crystal & space group & system & experiment & method & remark & result \\
\hline
UWN$_4$ & P4/mmm, tetragonal & (001) in-plane biaxial strain of +1.5% & - & SevenNet-l3i5 (machine-learned potential) & without LO-TO splitting & top optical phonon 649 cm⁻¹ \\
Ba$_2$CaC$_6$O$_6$N$_6$ & R-3, rhombohedral & O vacancy & - & DD-RSH-CAM & further charges may be stable & transition level above valence band (-1/-2) 7.35 eV; transition level below conduction band (-1/-2) 0.46 eV \\
Ge4Te3S & P2/c & - & - & HSE06 + SOC & - & undoped carriers of each sign (600 K) 6.6e+16 per cm³; undoped carriers of each sign (900 K) 1.6e+18 per cm³ \\
Au2ZnGeTe4 & I-4 & - & - & PET-OMAD-S (machine-learned potential) & - & volume 29.5 Å³ per atom \\
sodalite-type Cd$_4$Al$_6$O$_{12}$Te & - & - & - & r²SCAN & signs depend on the cell's orientation & second-harmonic coefficient (d14) -1.00 pm/V \\
SrMg$_2$Sb$_2$ & P-3m1, trigonal & - & - & r²SCAN+rVV10 & - & rms displacement along one axis at 298 K (Sr) 0.105 Å; rms displacement along one axis at 298 K (Mg) 0.109 Å; rms displacement along one axis at 298 K (Sb) 0.095 Å \\
BaCuScS$_3$ & Cmcm, orthorhombic & (011)-oriented surface, terminated by Cu over 2 S & - & r²SCAN & - & filled surface states above valence top 0.46 eV; tensile surface stress averaged over directions 0.9 N/m \\
YMgCu$_{10}$ & Pmmm, orthorhombic & - & - & r²SCAN & - & volume 14.1 Å³ per atom \\
Sr$_3$Pd$_2$Au$_3$ & Cmcm, orthorhombic & - & - & r²SCAN & - & density 8.55 g/cm³; energy above competing phases 26 meV/atom; cohesive energy 3.71 eV/atom; states at Fermi level 0.33 per eV per atom \\
wurtzite AlN & - & - & volume 10.43 Å³/atom (diffraction) & B3LYP & - & volume 10.5 Å³ per atom \\
Rb$_5$VO$_4$F$_2$ & Amm2, orthorhombic & - & - & r²SCAN + SOC & - & valence spin splitting 1 meV; conduction spin splitting 0.00 meV \\
Mg3Ga & - & (111) film, about 12 Å thick, with Al for the outermost Ga & - & HISS & - & computed band gap 0.00 eV \\